At the DFT-r2SCAN level, LiIrSe2 (space group Pnma, No. 62) shows an average volume per atom of 17 Å3/atom.
At the DFT-PBEsol level, β-HgS (space group F-43m, No. 216) (under an applied pressure of 1 GPa) shows an average volume per atom of 25 Å3/atom. Measurements on HgS (F-43m) at ambient pressure find a volume of 25.05 Å³/atom (diffraction).
According to r²SCAN+D4, SbTeI (space group C2/m) has an average volume per atom of 36 Å3/atom. Experimentally, SbTeI (C2/m) has a volume of 34.63 Å³/atom (diffraction).
According to DFT-r2SCAN, RhGa (space group P63/mmc) has an average volume per atom of 15 Å3/atom. In experiments on RhGa (Pm-3m), the volume is 13.55 Å³/atom (diffraction).